Computed values

Calculations on Li3Sm2DyS6 (C2/m) with r2SCAN yield a mean electron mass of 0.47 m_e. With r2SCAN, we obtain for Ba10Ge7O3 (P-6m2) an interband ε2 (3 eV) of 8.8 and an interband ε2 (5 eV) of 6.5. With OFR2, we obtain for Mg3YTe4 (Cmmm) (remark: doubtful: it includes the strain energy of another functional's geometry) an energy of formation of -1.00 eV/atom. With r2SCAN, we obtain for Hf4Zr4CN (C2/m) a volume of 18.9 Å³/atom. Calculations on the (10-14) surface of GdNiP (P63/mmc) (ending in NiP over 2 Gd) with r2SCAN yield a surface energy of 1.39 J/m2. With HSE06, we obtain for Sr2Ca3Sb4 (P21/c) a calculated least direct gap of 0.65 eV, a calculated band gap with spin-orbit coupling of 0.52 eV and a calculated least direct gap with spin-orbit coupling of 0.63 eV. Calculations on Cs6Au3ICl2 (C2/m) with r²SCAN+rVV10 yield a mean Bader charge (Cs) of 0.81 e, a mean Bader charge (Au) of -0.78 e, a mean Bader charge (I) of -0.79 e and a mean Bader charge (Cl) of -0.86 e. Calculations on aluminum replacing germanium at the interface between NiGe(212) and Ge(001) (incorporated dose: 1.55x10^14 at/cm2) with HSE06 (remark: an idealized interface; the same calculation in r2SCAN failed its lab check) yield an electron barrier of 0.64 eV and a hole barrier of 0.10 eV. With PET-OMat-S (machine-learned potential), we obtain for Li2TlSbBr6 (R-3) a lowest optical phonon at the zone centre (negative if imaginary) of 27.98 cm⁻¹. Calculations on AgCuO2 (P63/mmc) with r2SCAN yield an electron mass (in the ab plane) of 0.66 m_e and an electron mass (along c) of 1.8 m_e. Calculations on a N-for-S substitution (NS) (site 2 of 4) in MnSb2S4 (P-1) (1 out of 16) with LDA (remark: not the ground state; doubtful: it includes the strain energy of another functional's geometry) yield a substitution energy of 1.16 eV. Calculations on Mg2Rh5AlB2 (P4/mbm) with r2SCAN yield a field gradient Vzz (Mg) of -0.44 ×10²¹ V/m², a field gradient's asymmetry (Mg) of 0.35, a quadrupole coupling size (Mg) of 2.12 MHz, a highest NQR line (Mg) of 0.621 MHz, a field gradient Vzz (Al) of 0.67 ×10²¹ V/m² and a field gradient's asymmetry (Al) of 0.00. Calculations on the inner-shell 2p3/2 electrons of Ti atoms in BaTi2O5 (Pnma) with HSE06 yield a binding energy from the valence band top of 454.83 eV. Calculations on Ca3Ga3Ge2TaO14 (P321) with HSE06 yield a volume of 12.8 Å³/atom. With r2SCAN, we obtain for a neutral Mn vacancy in ZrMnP (Pnma) (Mn-rich) a unrelaxed formation energy of 1.32 eV and a change of net moment of -2 μB. Calculations on Ca2IrGa12 (P4/mmm) with r2SCAN yield a unscreened plasma energy of free electrons of 4.93 eV, a least unscreened plasma energy over polarisations of 2.59 eV, a lowest plasmon of 14.06 eV, a sunlight absorbed by an opaque piece of 37 %, a daylight through a 10 nm film of 16 % and a width of hyperbolic range of 0.00 eV. With r²SCAN+rVV10, we obtain for LaOF(001) grown on BaZnOS(010) a work of separation of 1.28 J/m², a shortest distance across of 2.52 Å and an interface dipole of -0.584 eV. With r²SCAN shifted to the HSE06 gap, we obtain for Cu6SnWSe8 (F-43m) a direct absorption at 589 nm of 11 per μm and an efficiency of an ideal solar cell 0.5 μm thick by direct absorption of 31.3 %. Calculations on Bi2MgTiO6 (P4mm) with r2SCAN yield a field gradient Vzz (Bi) of 20.7 ×10²¹ V/m², a field gradient's asymmetry (Bi) of 0.72, a quadrupole coupling size (Bi) of 211 MHz, a highest NQR line (Bi) of 33.6 MHz, a field gradient Vzz (Mg) of -0.93 ×10²¹ V/m² and a field gradient's asymmetry (Mg) of 0.00. Calculations on Os2Si3 (Pbcn) with BLYP yield a lattice constant a of 11.448 Å, a lattice constant b of 9.111 Å and a lattice constant c of 5.718 Å. As measured, it has a = 11.094, b = 8.927, c = 5.551 Å (diffraction, on the paper's own axes). Calculations on In2GaSn2 (C2/m) with r2SCAN yield a states at the Fermi level of 0.46 per eV per atom. With r²SCAN+U, we obtain for FeOF (P21) a distance to the next valence band of its spin of 0.26 eV. With r2SCAN, we obtain for BaCu2O3 (Cmmm) (ε_biax = +1% in the (001) plane, all other strains zero) a mean distance to the nearest neighbour of 2.043 Å, a shortest distance from Ba to its first shell of neighbours of 2.796 Å and a longest distance from Ba to its first shell of neighbours of 2.824 Å. With DD-RSH-CAM, we obtain for F on S's site in 2H-WS2 (P63/mmc) a zero phonon line (electron capture at charge +1) of 0.96 eV, a relaxation energy (electron capture at charge +1) of 0.50 eV, a mean phonon energy (electron capture at charge +1) of 25 meV, a lower bound on the Huang Rhys factor (electron capture at charge +1) of 19.7, a classical barrier to nonradiative capture (electron capture at charge +1) of 0.10 eV and an emission peak if radiative (electron capture at charge +1) of 0.46 eV.